Calculated properties

Within r2SCAN, NiV4S8 (C2/m) (remark: has imaginary modes; without LO-TO splitting) is found to have a top optical phonon of 430 cm⁻¹.

ilmenite-type MgGeO3 (R-3) (+1.5% biaxial strain in the (10-10) plane) was studied in r2SCAN (remark: without LO-TO splitting), where its top optical phonon equals 701 cm⁻¹. Experiment gives unstrained MgGeO3 (R-3) a highest zone-centre phonon of 719 cm⁻¹ (powder, 293 K, Raman spectroscopy).

MgPbSnS3 (P3m1) was studied in BEEF-vdW (remark: without LO-TO splitting), where its top optical phonon equals 274 cm⁻¹.

BTe (P-3m1) was studied in SevenNet-0+D3(BJ) (machine-learned potential) (remark: doubtful: it relaxed to a cell whose proportions differ from the given one's by over 8%; without LO-TO splitting), where its top optical phonon equals 933 cm⁻¹.

Sc3GaN4 (I4/mmm) was studied in r2SCAN (remark: without LO-TO splitting), where its top optical phonon equals 573 cm⁻¹.

Within MACE-MPA-0 (machine-learned potential), Ba2HfTaO6 (P4/mmm) (remark: without LO-TO splitting) is found to have a top optical phonon of 583 cm⁻¹.

Within r²SCAN+U, Cu2NiO3 (Pmmn) (remark: without LO-TO splitting) is found to have a top optical phonon of 563 cm⁻¹.

anti-CdI2-type dititanium monoxide (uniaxial ε_[1-100] = +2%, ε⊥ = 0) was studied in HISS (remark: without LO-TO splitting), where its top optical phonon equals 498 cm⁻¹.

Within rVV10, HfSnSe4 (P2/m) (remark: without LO-TO splitting) is found to have a top optical phonon of 211 cm⁻¹.

Within MACE-MPA-0 (machine-learned potential), Zn3CrO6 (R3) (remark: without LO-TO splitting) is found to have a top optical phonon of 512 cm⁻¹.

NbW2Mo3Co7 (R3m) was studied in PET-OMat-S (machine-learned potential) (remark: without LO-TO splitting), where its top optical phonon equals 365 cm⁻¹.

Ca2BiIrO6 (P2_1/c) was studied in r2SCAN (remark: has imaginary modes; without LO-TO splitting), where its top optical phonon equals 622 cm⁻¹.

Within vdW-DF-C09, LiSnP (P3m1) (remark: without LO-TO splitting) is found to have a top optical phonon of 299 cm⁻¹.

Ga5P3As2 (Cm) was studied in GFN1-xTB (tight binding) (remark: without LO-TO splitting), where its top optical phonon equals 326 cm⁻¹.

NbW3 (Immm) (at 8 gigapascals) was studied in r2SCAN (remark: without LO-TO splitting), where its top optical phonon equals 276 cm⁻¹.

Zn2SnSiN4 (I-4) (biaxial ε∥ = +1%, (001) plane) was studied in r²SCAN+D3(BJ) (remark: without LO-TO splitting), where its top optical phonon equals 800 cm⁻¹.

Within PET-OMat-S (machine-learned potential), Y2NiAl4Si2 (I4/mmm) (remark: without LO-TO splitting) is found to have a top optical phonon of 375 cm⁻¹.

In2TeMoO8 (Cmmm) was studied in PBEsol (remark: without LO-TO splitting), where its top optical phonon equals 758 cm⁻¹.

Ru2SeS3 (P2_1) was studied in r2SCAN (remark: without LO-TO splitting), where its top optical phonon equals 403 cm⁻¹.

Within PBEsol, CdHgS2 (R3m) (remark: without LO-TO splitting) is found to have a top optical phonon of 291 cm⁻¹.

Within r²SCAN+rVV10, BaEuSiS4 (P2_1/m) (remark: has imaginary modes; without LO-TO splitting) is found to have a top optical phonon of 546 cm⁻¹.

Within PBEsol, Ga2SiS (I-42d) (uniaxial ε_[100] = +2%, ε⊥ = 0) (remark: without LO-TO splitting) is found to have a top optical phonon of 393 cm⁻¹.

Within PBEsol, GaAl3P3N (Amm2) (remark: without LO-TO splitting) is found to have a top optical phonon of 598 cm⁻¹.

Within HSE06, Cs2NaZnF6 (Fm-3m) (remark: without LO-TO splitting) is found to have a top optical phonon of 395 cm⁻¹.